Computed values

## V2CuGa [P4/mmm]
HISS results
remark: without LO-TO splitting
highest Γ-point phonon frequency: 320 cm^-1

## ilmenite-type MgGeO3 [R-3]
r2SCAN results
average static dielectric constant: 10.0
mean energy ⟨ħω⟩ of the polar phonon modes: 87 meV
mean phonon energy: 53 meV
measured: MgGeO3 (Pbca): static permittivity = 6.8 (polycrystal, microwave dielectric measurement)

## CuTa2V3 [P6_3/mmc]
r2SCAN results
hyperbolic window width: 0.00 eV
absorptive part ε_2 of the interband dielectric function averaged from 800 to 2500 nm: 60

## NbP4 [C2/c]
HSE06 results
near-Fermi-level density of states (DOS, window half-width ≈ 0.2 eV): 0.303 states/eV per atom

## MgTe2Zn [I-42d], Mg self-interstitial (Mg_i)
r2SCAN+rVV10 with HSE06 band edges results
ZPL for capture of a valence-band hole (initial charge state +1): 2.00 eV
relaxation energy E_rel (hole capture, initial charge +1): 0.39 eV
luminescence peak if a centre of charge +1 captures a hole radiatively: 1.60 eV
full width at half maximum of the emission band at 300 K for hole capture at charge +1: 0.34 eV

## Sr2YPdO6 [Fm-3m]
HSE06 results
theoretical bandgap E_g for a single spin orientation: 3.93 eV

## AgOSbSe [P4/nmm]
r2SCAN results
per-atom electron population of the occupied O(2p) states: 4.9
DOS-weighted average of E − E_VBM over occupied O 2p states: -5.05 eV
per-atom electron population of the occupied Se(4p) states: 4.8
DOS-weighted average of E − E_VBM over occupied Se 4p states: -2.61 eV

## O6Pt3Zn [Cmmm], interstitial H (H_i), in equilibrium with the host's decomposition products
r2SCAN with HSE06 band edges results
formation energy (E_F = E_g/2): 1.18 eV